lanthanum carbide (space group I4/mmm, #139), same cell size and shape as CaC2 / r2SCAN / theoretical VBM–CBM gap: 0.0 eV [measured: unstrained LaC2 (I4/mmm): band gap = 0 eV (a metal, no gap)]
GeSb2S4, sheet, two layers, parallel, S over a deeper S / LDA / electronic density of states near the Fermi level (within about 0.2 eV): 0.101 states/eV per atom / bilayer binding energy: 0.307 J m⁻²
NaCeSe2 (space group R-3m, #166) / r2SCAN / mean atomic volume: 28 Å³ per atom
ordered AlP0.5Sb0.5 (space group P3m1, #156) / PBEsol / lowest zone-centre optic mode frequency (negative when imaginary): 62.57 cm⁻¹ / in-plane (⊥ c) lattice thermal conductivity at 300 K: 29.35 W m-1 K-1
BaCd2P2 (space group P-3m1, #164) / PET-OMAD-S (machine-learned potential) (remark: without LO-TO splitting) / maximum zone-center phonon frequency (no LO-TO splitting): 254 cm⁻¹ [measured: highest zone-centre phonon = 262 cm⁻¹ (powder, Raman)]
β-sodium azide, uniaxial strain ε = +3% along [0001] / r2SCAN / hole effective mass (harmonic mean over directions): 2.166 mₑ / E(ε) − E(0): 3.748 meV atom⁻¹ / axial stress under uniaxial loading (tensile positive): 2.848 GPa
Mg2Zr3O8 (space group P63mc, #186), point defect La_Zr, substitution level 1/6 / PBE0@PBE / theoretical widest DOS gap near the Fermi level EF: 3.467 eV / theoretical energy of the lowest unoccupied state relative to the highest occupied state: 2.537 eV / total spin magnetic moment of the cell: 1 μB / largest atomic spin magnetic moment: 0.262 μB
CaMo2Si2C (space group P4/mmm) / PBE / mean atomic volume: 16 Å³ per atom
TiNbC2 (space group P63/mmc, #194) / r2SCAN / ρ: 6.31 g/cm³ / cohesive energy: 7.34 eV atom⁻¹ / electronic DOS g(EF): 0.36 per eV per atom
NbMoSeS2 (space group P21/m, #11) / r2SCAN / formation enthalpy: -1.0 eV atom⁻¹
InGa2AlO6 (space group Cm, #8), neutral point defect V_Ga (site 1 of 2), 30-atom cell, chemical potentials of the pure elements / PBEsol / E_f: 9.6 eV
ZrReBe (space group Pnma, #62) / PBEsol / mean atomic volume: 15 Å³ per atom
Cu3Au-type Pt3In, -1.5% (001) biaxial strain / PBEsol / ρ(300 K): 20 uOhm cm
LiAg3O2 (space group Ibam, #72) / HSE06 / formation enthalpy: -0.5 eV atom⁻¹
PuMg2Si2 (space group I4/mmm, #139) / PBE / formation enthalpy: -0.3 eV atom⁻¹
hexagonal lanthanum oxysulphide (space group P-3m1, #164), external pressure of 16 GPa / rSCAN / hole effective mass (harmonic mean over directions): 1.617 mₑ